First-principles data

Task: estimate the a Pourbaix diagram (r²SCAN, with tabulated energies of ions and oxides) result for ScAl7Ta16O48 (space group Fmmm) (pH: 7).
Answer: ΔG<sub>pbx</sub> (pH 7, 1.23 V) 0.26 eV/atom, proportion of atoms other than O and H forming aqueous or gaseous species at 1.23 V and pH 7 0.00 % and PBR based on oxygen-containing solid products (pH 7, 1.23 V) 1.1

Task: estimate the a Pourbaix diagram (r²SCAN, with tabulated energies of ions and oxides) result for cubic Mg<sub>6</sub>B<sub>14</sub>O<sub>26</sub>(SO<sub>4</sub>) (space group F23) (pH: 7).
Answer: ΔG<sub>pbx</sub> (pH 7, 1.23 V) 0.20 eV/atom, proportion of atoms other than O and H forming aqueous or gaseous species at 1.23 V and pH 7 100 % and PBR based on oxygen-containing solid products (pH 7, 1.23 V) 0.0